First ionization energy
- phosphorus (P): 10.49 eV
- sulfur (S): 10.36 eV
- chlorine (Cl): 12.97 eV
- argon (Ar): 15.76 eV
- potassium (K): 4.34 eV
- calcium (Ca): 6.11 eV